First-principles data

According to PBEsol+DMFT, PdCoNi4 (space group Pmmm) has a Sommerfeld coefficient γ of 135.24 mJ/(mol K²).
According to PBEsol+DMFT, the (100) face of TaCo2Ni (space group I-4m2, #119) (3.6 Å thin film) has a Sommerfeld coefficient γ of 28.220 mJ/(mol K²).
At the PBEsol+DMFT level, RhCo6Al (space group P-6m2, #187) shows a Sommerfeld coefficient γ of 60.032 mJ/(mol K²).
According to PBEsol+DMFT, SrRhNiBi2 (space group P4/nmm, #129) (remark: doubtful: the k-mesh, or the interpolation on it, may be too coarse) has a Sommerfeld coefficient γ of 8.270 mJ/(mol K²).
At the PBEsol+DMFT level, the (110) face of Ti3MnPd4 (space group P4/mmm, #123) (4.4 Å thin film) shows a Sommerfeld coefficient γ of 30.872 mJ/(mol K²).
At the PBEsol+DMFT level, ZrMoN (space group P4/nmm, #129) shows a Sommerfeld coefficient γ of 3.006 mJ/(mol K²).
At the PBEsol+DMFT level, Sc3CoPt2 (space group P4/mmm, #123) (12 GPa) shows a Sommerfeld coefficient γ of 12.882 mJ/(mol K²).
As measured, MnGa4 (Im-3m) has a Sommerfeld coefficient of 9.15 mJ/(mol K²) (at low temperatures, by relaxation calorimetry, on several crystals glued together). At the PBEsol+DMFT level, MnGa4 (space group Im-3m, #229) shows a Sommerfeld coefficient γ of 19.270 mJ/(mol K²).